Calculated properties

formula	space group	theory	result	expt.
rhombohedral strontium lanthanum zirconium oxide SrLa2ZrO6	R3, rhombohedral	DFT-r2SCAN	electric field gradient V_zz at Sr 5.53 ×10²¹ V/m²; quadrupole asymmetry parameter for strontium 0.00; magnitude of C_Q(Sr) 40.8 MHz; highest nuclear quadrupole resonance frequency of strontium 6.80 MHz; electric field gradient V_zz at Zr 3.17 ×10²¹ V/m²; quadrupole asymmetry parameter for zirconium 0.00	-
orthorhombic intermetallic Y2FeRhGa4	Amm2, orthorhombic	DFT-r2SCAN	electric field gradient V_zz at Fe 3.05 ×10²¹ V/m²; quadrupole asymmetry parameter for iron 0.71; electric field gradient V_zz at Rh 6.02 ×10²¹ V/m²; quadrupole asymmetry parameter for rhodium 0.70	-
rhombohedral FeTi3P6O24	R3, rhombohedral	r2SCAN+U	electric field gradient V_zz at Fe 1.01 ×10²¹ V/m²; quadrupole asymmetry parameter for iron 0.00	-
hexagonal GaZr4PN2	P-6m2, hexagonal	DFT-r2SCAN	electric field gradient V_zz at N -0.11 ×10²¹ V/m²; quadrupole asymmetry parameter for nitrogen 0.00; magnitude of C_Q(N) 0.055 MHz; highest nuclear quadrupole resonance frequency of nitrogen 0.041 MHz	-
Mg4Se3S	R3m	r2SCAN+rVV10	electric field gradient V_zz at S -1.42 ×10²¹ V/m²; quadrupole asymmetry parameter for sulfur 0.00; magnitude of C_Q(S) 2.39 MHz; highest nuclear quadrupole resonance frequency of sulfur 1.19 MHz	-
cubic intermetallic CaIr4Bi12	Im-3, cubic	r2SCAN+rVV10	electric field gradient V_zz at Ca 0.00 ×10²¹ V/m²; electric field gradient V_zz at Bi -31.6 ×10²¹ V/m²; quadrupole asymmetry parameter for bismuth 0.37; magnitude of C_Q(Bi) 322 MHz; highest nuclear quadrupole resonance frequency of bismuth 53.1 MHz	-
rhombohedral Bi	R-3m, rhombohedral	r2SCAN+rVV10	electric field gradient V_zz at Bi -5.52 ×10²¹ V/m²; quadrupole asymmetry parameter for bismuth 0.00; magnitude of C_Q(Bi) 56.4 MHz; highest nuclear quadrupole resonance frequency of bismuth 9.39 MHz	quadrupole coupling 48.8 MHz (for Bi, for ²⁰⁹Bi, at 300 K, by nuclear quadrupole resonance, on a polycrystal)
triclinic rubidium lithium niobium oxide RbLi4NbO5	P-1, triclinic	DFT-r2SCAN	electric field gradient V_zz at Rb -5.64 ×10²¹ V/m²; quadrupole asymmetry parameter for rubidium 0.65; magnitude of C_Q(Rb) 18.2 MHz; highest nuclear quadrupole resonance frequency of rubidium 9.72 MHz; electric field gradient V_zz at Nb 14.0 ×10²¹ V/m²; quadrupole asymmetry parameter for niobium 0.30	-
TiAuGa	Immm	DFT-r2SCAN	electric field gradient V_zz at Ti -4.68 ×10²¹ V/m²; quadrupole asymmetry parameter for titanium 0.12; magnitude of C_Q(Ti) 27.9 MHz; highest nuclear quadrupole resonance frequency of titanium 5.98 MHz; electric field gradient V_zz at Ga 8.60 ×10²¹ V/m²; quadrupole asymmetry parameter for gallium 0.42	-
cubic RbClO4	-	DFT-r2SCAN	electric field gradient V_zz at Rb 0.00 ×10²¹ V/m²; electric field gradient V_zz at Cl 0.00 ×10²¹ V/m²; electric field gradient V_zz at O 19.4 ×10²¹ V/m²; quadrupole asymmetry parameter for oxygen 0.00; magnitude of C_Q(O) 12.0 MHz; highest nuclear quadrupole resonance frequency of oxygen 3.60 MHz	-
triclinic C17H10F6N2NiOS2	P-1, triclinic	r2SCAN+rVV10	electric field gradient V_zz at Ni 10.0 ×10²¹ V/m²; quadrupole asymmetry parameter for nickel 0.54; magnitude of C_Q(Ni) 39.4 MHz; highest nuclear quadrupole resonance frequency of nickel 20.6 MHz; electric field gradient V_zz at O -17.7 ×10²¹ V/m²; quadrupole asymmetry parameter for oxygen 0.12	-
tetragonal intermetallic Mg3PdAu4	P4/mmm, tetragonal	DFT-r2SCAN	electric field gradient V_zz at Pd -2.79 ×10²¹ V/m²; quadrupole asymmetry parameter for palladium 0.00; magnitude of C_Q(Pd) 44.6 MHz; highest nuclear quadrupole resonance frequency of palladium 13.4 MHz	-
tetragonal calcium rhodium platinum silicide Ca2RhPt3Si4	P-4m2, tetragonal	DFT-r2SCAN	electric field gradient V_zz at Ca 1.32 ×10²¹ V/m²; quadrupole asymmetry parameter for calcium 0.05; magnitude of C_Q(Ca) 1.31 MHz; highest nuclear quadrupole resonance frequency of calcium 0.280 MHz; quadrupole asymmetry parameter for rhodium 0.00	-
orthorhombic Y4CBiSb	Cmcm, orthorhombic	r2SCAN+rVV10	electric field gradient V_zz at Sb -7.91 ×10²¹ V/m²; quadrupole asymmetry parameter for antimony 0.03; magnitude of C_Q(Sb) 104 MHz; highest nuclear quadrupole resonance frequency of antimony 31.2 MHz	-
monoclinic Sc3Se2S2	C2/m, monoclinic	DFT-r2SCAN	electric field gradient V_zz at Se -3.43 ×10²¹ V/m²; quadrupole asymmetry parameter for selenium 0.05; electric field gradient V_zz at S 0.66 ×10²¹ V/m²; quadrupole asymmetry parameter for sulfur 0.91; magnitude of C_Q(S) 1.11 MHz; highest nuclear quadrupole resonance frequency of sulfur 0.627 MHz	-
monoclinic barium cerium titanium oxide Ba2CeTiO6	C2/m, monoclinic	DFT-r2SCAN	electric field gradient V_zz at Ti 0.048 ×10²¹ V/m²; quadrupole asymmetry parameter for titanium 0.20; magnitude of C_Q(Ti) 0.288 MHz; highest nuclear quadrupole resonance frequency of titanium 0.061 MHz	-
Mn2CrS6	C2/m	r2SCAN+rVV10	electric field gradient V_zz at Mn 0.12 ×10²¹ V/m²; quadrupole asymmetry parameter for manganese 0.43; magnitude of C_Q(Mn) 0.942 MHz; highest nuclear quadrupole resonance frequency of manganese 0.273 MHz; electric field gradient V_zz at Cr -0.40 ×10²¹ V/m²; quadrupole asymmetry parameter for chromium 0.67	-
monoclinic C6H5N3OS	P21, monoclinic	r2SCAN+rVV10	electric field gradient V_zz at O -16.4 ×10²¹ V/m²; quadrupole asymmetry parameter for oxygen 0.13; magnitude of C_Q(O) 10.1 MHz; highest nuclear quadrupole resonance frequency of oxygen 3.03 MHz; electric field gradient V_zz at S 21.1 ×10²¹ V/m²; quadrupole asymmetry parameter for sulfur 0.67	-
Hf3AuIn2	P4/mmm	DFT-r2SCAN	electric field gradient V_zz at In -14.4 ×10²¹ V/m²; quadrupole asymmetry parameter for indium 0.00; magnitude of C_Q(In) 269 MHz; highest nuclear quadrupole resonance frequency of indium 44.9 MHz	-
rhombohedral intermetallic Ba6IrAgAu2	R3, rhombohedral	DFT-r2SCAN	electric field gradient V_zz at Ag -1.41 ×10²¹ V/m²; quadrupole asymmetry parameter for silver 0.00	-
tetragonal MgCa2GeN	P4/mmm, tetragonal	DFT-r2SCAN	electric field gradient V_zz at N 1.45 ×10²¹ V/m²; quadrupole asymmetry parameter for nitrogen 0.00; magnitude of C_Q(N) 0.717 MHz; highest nuclear quadrupole resonance frequency of nitrogen 0.538 MHz	-
tetragonal intermetallic Fe4Pt5Ga	P4/mmm, tetragonal	DFT-r2SCAN	electric field gradient V_zz at Ga -4.30 ×10²¹ V/m²; quadrupole asymmetry parameter for gallium 0.00; magnitude of C_Q(Ga) 17.8 MHz; highest nuclear quadrupole resonance frequency of gallium 8.88 MHz	-
AcPd4Al	Cmmm	DFT-r2SCAN	electric field gradient V_zz at Ac 20.1 ×10²¹ V/m²; quadrupole asymmetry parameter for actinium 0.60; electric field gradient V_zz at Al 2.86 ×10²¹ V/m²; quadrupole asymmetry parameter for aluminum 0.78; magnitude of C_Q(Al) 10.2 MHz; highest nuclear quadrupole resonance frequency of aluminum 2.79 MHz	-
MoSeI	F-43m	DFT-r2SCAN	electric field gradient V_zz at I -27.8 ×10²¹ V/m²; quadrupole asymmetry parameter for iodine 0.00; magnitude of C_Q(I) 463 MHz; highest nuclear quadrupole resonance frequency of iodine 139 MHz	-
tetragonal intermetallic Ti5RuPd4	P4/mmm, tetragonal	DFT-r2SCAN	electric field gradient V_zz at Ru 5.58 ×10²¹ V/m²; quadrupole asymmetry parameter for ruthenium 0.00; magnitude of C_Q(Ru) 62.0 MHz; highest nuclear quadrupole resonance frequency of ruthenium 18.6 MHz	-
cubic intermetallic Ba3RhBi	Pm-3m, cubic	r2SCAN+rVV10	electric field gradient V_zz at Ba 6.55 ×10²¹ V/m²; quadrupole asymmetry parameter for barium 0.00; magnitude of C_Q(Ba) 37.4 MHz; highest nuclear quadrupole resonance frequency of barium 18.7 MHz; electric field gradient V_zz at Rh 0.00 ×10²¹ V/m²; electric field gradient V_zz at Bi 0.00 ×10²¹ V/m²	-
orthorhombic lithium manganese hydride LiMnH3	Pmmn, orthorhombic	DFT-r2SCAN	electric field gradient V_zz at Li 0.08 ×10²¹ V/m²; quadrupole asymmetry parameter for lithium 0.94; magnitude of C_Q(Li) 0.081 MHz; highest nuclear quadrupole resonance frequency of lithium 0.046 MHz; electric field gradient V_zz at Mn 2.70 ×10²¹ V/m²; quadrupole asymmetry parameter for manganese 0.63	-
orthorhombic lanthanum niobium nitride La3NbN4	Pmn21, orthorhombic	DFT-r2SCAN	electric field gradient V_zz at Nb 11.4 ×10²¹ V/m²; quadrupole asymmetry parameter for niobium 0.12; magnitude of C_Q(Nb) 88.6 MHz; highest nuclear quadrupole resonance frequency of niobium 14.7 MHz	-
orthorhombic C7H14INaO6	C2221, orthorhombic	r2SCAN+rVV10	electric field gradient V_zz at Na -0.57 ×10²¹ V/m²; quadrupole asymmetry parameter for sodium 0.99; magnitude of C_Q(Na) 1.45 MHz; highest nuclear quadrupole resonance frequency of sodium 0.832 MHz; electric field gradient V_zz at I -8.03 ×10²¹ V/m²; quadrupole asymmetry parameter for iodine 0.53	-
KEuMnH6	F-43m	DFT-r2SCAN	electric field gradient V_zz at K -0.61 ×10²¹ V/m²; quadrupole asymmetry parameter for potassium 0.35; magnitude of C_Q(K) 0.886 MHz; highest nuclear quadrupole resonance frequency of potassium 0.452 MHz; electric field gradient V_zz at Eu -3.34 ×10²¹ V/m²; quadrupole asymmetry parameter for europium 0.01	-
tetragonal intermetallic YMgIn2	P4/mmm, tetragonal	DFT-r2SCAN	electric field gradient V_zz at Y -1.08 ×10²¹ V/m²; quadrupole asymmetry parameter for yttrium 0.00; electric field gradient V_zz at Mg 0.70 ×10²¹ V/m²; quadrupole asymmetry parameter for magnesium 0.00; magnitude of C_Q(Mg) 3.39 MHz; highest nuclear quadrupole resonance frequency of magnesium 1.02 MHz	-
hexagonal intermetallic Mg2NiIn	P63/mmc, hexagonal	DFT-r2SCAN	electric field gradient V_zz at Mg -0.69 ×10²¹ V/m²; quadrupole asymmetry parameter for magnesium 0.00; magnitude of C_Q(Mg) 3.33 MHz; highest nuclear quadrupole resonance frequency of magnesium 1.00 MHz; electric field gradient V_zz at Ni -0.46 ×10²¹ V/m²; quadrupole asymmetry parameter for nickel 0.00	-